DFT results

compound & space group & lab value & theory & remark & formation energy [eV/atom] \\
\hline
NiAgAsI & #160 & - & WC & doubtful: it includes the strain energy of another functional's geometry & 0.01 \\
VMo3O6 & Pc & - & r²SCAN+U & - & -2.06 \\
FeSi-type GaPt & - & formation enthalpy = -115 kJ/mol (by direct synthesis calorimetry) & PET-OMAD-S (machine-learned potential) & - & -0.65 \\
W3Ag & Cmmm & - & DFT-PBEsol & - & 0.32 \\
ScSbTe₃ & #10 & - & PBE+D3(BJ) & - & -0.65 \\
SnGeCl₂F₂ & #4 & - & r²SCAN+rVV10 & - & -1.72 \\
Ba5Tl2In3Pb & P-6m2 & - & DFT-r2SCAN & - & -0.60 \\
Sn₂KF₅ & #2 & - & r²SCAN+rVV10 & - & -2.64 \\
TaKS₃ & #186 & - & r²SCAN+rVV10 & - & -1.27 \\
Ag₄Zr₅ & #139 & - & DFT-r2SCAN & - & -0.09 \\
Bi₃CsS₅ & #62 & - & r²SCAN+rVV10 & - & -0.67 \\
LaTiTaO6 & Cm & - & r²SCAN+rVV10 & - & -3.49 \\